Task: estimate the HSE06 result for Li2CeMoF8 (space group P-1, triclinic).
Answer: computed band-gap energy 4.46 eV

Task: estimate the PBEsol result for PbZnS2 (space group I-42d).
Answer: mean atomic volume 22.5 A^3/atom

Task: estimate the r2SCAN+rVV10 result for Rb3CmBr6 (space group P21/c, monoclinic).
Answer: μCm 6.74 μB

Task: estimate the r²SCAN result for V6MoMn (space group P4/mmm, tetragonal).
Answer: elongation of the Wulff polyhedron 1.06, flatness of the equilibrium crystal habit 1, weighted surface energy γ̄ (Wulff shape) 2.619 J m-2 and energy of formation of a 5 nm nanocrystal 0.211 eV per atom

Task: estimate the r²SCAN result for KBaPO4 (space group Pnma, orthorhombic).
Answer: r.m.s. amplitude of vibration of phosphorus parallel to the a axis at 298 K 0.085 Å, b-axis RMS displacement of P at 298 K 0.079 Å, root mean square atomic displacement (P, ∥ c, 298 K) 0.079 Å, r.m.s. amplitude of vibration of oxygen parallel to the a axis at 298 K 0.113 Å, b-axis RMS displacement of O at 298 K 0.116 Å and root mean square atomic displacement (O, ∥ c, 298 K) 0.114 Å

Q: What does HSE06 give for AcTeI (space group Pmmn, orthorhombic)?
A: The computed Eg (monolayer) is 3.06 eV.

Q: What does HSE06 give for AgCoCl3 (space group C2/c, monoclinic)?
A: The computed lowest direct bandgap is 3.63 eV.

Task: estimate the r²SCAN result for the 119Sn Mössbauer spectrum of BaAgIn2Sn (space group I4mm).
Answer: δ(Sn) relative to CaSnO3 or SnO2 2.03 mm/s, Sn quadrupole splitting 0.31 mm/s, principal component of the electric field gradient at the tin site -3.75 ×10²¹ V/m² and EFG asymmetry parameter η at the Sn site 0.00

Task: estimate the r²SCAN result for tetragonal BaWO4.
Answer: ⟨q_Bader⟩(Ba) 1.69 e, ⟨q_Bader⟩(W) 2.95 e and ⟨q_Bader⟩(O) -1.16 e

Q: What does r²SCAN give for Sc3Ti (space group P63/mmc, hexagonal)?
A: The formation enthalpy is 0.08 eV per atom.

Q: What does r²SCAN give for InGa3O6 (space group P-1)?
A: The ν of the strongest IR band is 567 cm-1, the intensity of the strongest infrared line is 1314 km/mol, the IR intensity summed over all modes is 6311 km/mol and the maximum polar-mode LO frequency ωLO is 779 cm-1.

Task: estimate the r2SCAN, from the Fermi surface result for Y5SiS4 (space group I4/m, tetragonal).
Answer: average plasma frequency 4.85 eV

Q: What does r²SCAN give for ScZrCoNi (space group F-43m, cubic)?
A: The fractional change in magnetic moment per fractional change in volume is 1.77 and the hydrostatic bulk modulus is 121 GPa.

Q: What does r2SCAN+rVV10 give for a film of Re (0001) on Ca-terminated CaZrO3 (010) (remark: this method failed a lab check: a work of adhesion's change between two substrates)?
A: The work of separation is 1.35 J m-2, the work of adhesion (capped at twice the metal surface energy) is 1.35 J m-2 and the Young–Dupré contact angle is 125 °.

Q: What does r²SCAN give for Zr5Ga2Bi2 (space group Cmce, orthorhombic)?
A: The computed Eg (with SOC) is 0.00 eV.

Q: What does HSE06 give for RuIrNi2Cu8 (space group I4/mmm, tetragonal)?
A: The near-Fermi-level density of states (DOS, window half-width ≈ 0.4 eV) is 0.469 states/eV per atom.

Task: estimate the LDA result for RuCu3 (space group P-6m2) (remark: doubtful).
Answer: average Fermi velocity 4.584 10⁵ m/s

Q: What does r2SCAN+rVV10 with HSE06 band edges give for Zn2PN3 (100) with a SiO2 (101) (P41212) overlayer?
A: The VBO (SiO2 relative to Zn2PN3) is -2.18 eV and the CBO (SiO2 relative to Zn2PN3) is 1.16 eV.

Task: estimate the r²SCAN result for Na2Zn2O3 (space group P43212).
Answer: bulk modulus B 87 GPa

Task: estimate the HSE12 result for TiCu3 (space group Pmmn) (-1.5% uniaxial strain along [100]).
Answer: lowest Γ-point phonon frequency excluding acoustic modes (imaginary reported as negative) 101.2 cm-1

Task: estimate the r2SCAN with HSE06 band edges result for the oxygen self-interstitial (O(i)) in Sr3MgPtO6 (space group R-3c, rhombohedral) (Δμ at the growth limit of lowest defect ΔHf) (remark: further charges may be stable).
Answer: E_form at the VBM (q = +2) 3.01 eV, E_form at the VBM (q = 0) 2.39 eV, E_form at the VBM (q = -1) 4.54 eV and E_form at the VBM (q = -2) 7.07 eV

Task: estimate the LDA result for GeSe (space group C2/m, monoclinic).
Answer: computed band-gap energy 0.00 eV
Experimentally, GeSe (Pnma) has a band gap of 1.2 eV (optical).

Task: estimate the r2SCAN+U+rVV10 result for TlFe2PdCl8 (space group C2/m, monoclinic).
Answer: Fe-projected spin moment magnitude from a calculation with spin-orbit coupling 3.82 μB and Pd-projected spin moment magnitude from a calculation with spin-orbit coupling 0.46 μB

Task: estimate the r²SCAN result for Ba2HfTcO6 (space group Fm-3m, cubic).
Answer: nearest-neighbour Tc–O distance 2.03 Å, nearest-neighbour Hf–O distance 2.08 Å and nearest-neighbour Ba–O distance 2.90 Å

Q: What does MS1 give for CaV2O4 (space group Fd-3m)?
A: The maximum local spin moment is 1.872 μB.
Measurements on CaV2O4 (monoclinic distorted CaFe2O4-type, P21/c) find an ordered moment of 1.01 μB (single crystal, for V, 6 K, single-crystal neutron diffraction).

Task: estimate the HSE06 result for platinum substitution for titanium at the Ti5Si3(10-11)/Si(001) interface (1.69×10¹⁴ cm⁻²) (remark: another sort of site lies lower; a nearly equal site gives another shift; an idealized interface; the same calculation in r2SCAN failed its lab check).
Answer: change in electron barrier height upon doping 0.37 eV

Q: What does r²SCAN give for Sr3Nb2CS4 (space group Cmcm, orthorhombic)?
A: The computed band-gap energy is 0.00 eV.

Q: What does DD-RSH-CAM give for W on Nb's site in DyNbO4 (space group I41/a) (remark: 4f levels left out)?
A: The transition level ε(+1/0) measured from the VBM is 4.44 eV and the donor ionization energy (+1/0) is 2.18 eV.

Q: What does r²SCAN give for Sr4MgGa2 (space group R-3m, rhombohedral)?
A: The DOS at the Fermi level is 0.68 per eV per atom.

Task: estimate the r²SCAN result for Hf2ZrIrCu2Al3 (space group Amm2).
Answer: second-order elastic constant C11 209 GPa, second-order elastic constant C12 117 GPa, second-order elastic constant C13 125 GPa, second-order elastic constant C22 236 GPa, second-order elastic constant C23 90.8 GPa and second-order elastic constant C33 236 GPa

Q: What does r²SCAN give for the Sr2MnGaO5 (110) surface (space group Ima2, orthorhombic)?
A: The surface energy σ is 1.17 J m-2.

Task: estimate the r²SCAN result for ZrS2 (space group P21/m, monoclinic).
Answer: constant-volume specific heat capacity at 298 K 0.432 kJ/(kg K)